First-principles data

TiNbCo2Cu in Ama2
functional: PBEsol
V/N: 13.2 Å3/atom

Fe₂AlB₂ MAB phase
functional: MS-PBEl
V/N: 9.1 Å3/atom
expt.: volume 9.28 Å³/atom (diffraction)

Ba₃PN in P6₃/mmc, hexagonal
functional: r²SCAN+rVV10
V/N: 28.9 Å3/atom

TlCuF₂ in P2₁/m, monoclinic
functional: r²SCAN+rVV10
V/N: 17.7 Å3/atom

IrAgCu3 in Cm, +3.6% biaxial strain in the (001) plane
functional: PET-OMAD-S (machine-learned potential)
V/N: 13.7 Å3/atom

BaAg₄Ge₂ in Cmmm, orthorhombic
functional: r²SCAN
V/N: 21.5 Å3/atom

HgSnAs₂ in I-42d, tetragonal
functional: r²SCAN+D3(BJ)+SOC
V/N: 27.9 Å3/atom

La₇CoAu₂ in C2/c, monoclinic
functional: r²SCAN
V/N: 29.1 Å3/atom

NbZn6Sn in P4/mmm
functional: r²SCAN+SOC
V/N: 16.2 Å3/atom

ScGaH4F2 in I4/mmm
functional: r²SCAN
V/N: 13.2 Å3/atom

MgCN2 in P63/mmc
functional: PBEsol
V/N: 10.8 Å3/atom

Ti2CoCuAl4 in R-3m, -0.5% biaxial strain in the (11-20) plane
functional: EAM (force field)
V/N: 16.0 Å3/atom